| formula | symmetry | functional | volume [Å³ per atom] | expt. |
|---|---|---|---|---|
| FeNi5Pd | Imm2, No. 44 | PBEsol | 11 | - |
| C10H8Cl2CuN2 | P-1, No. 2 | r2SCAN+rVV10 | 11 | volume = 11.06 Å³/atom (120 K, diffraction) |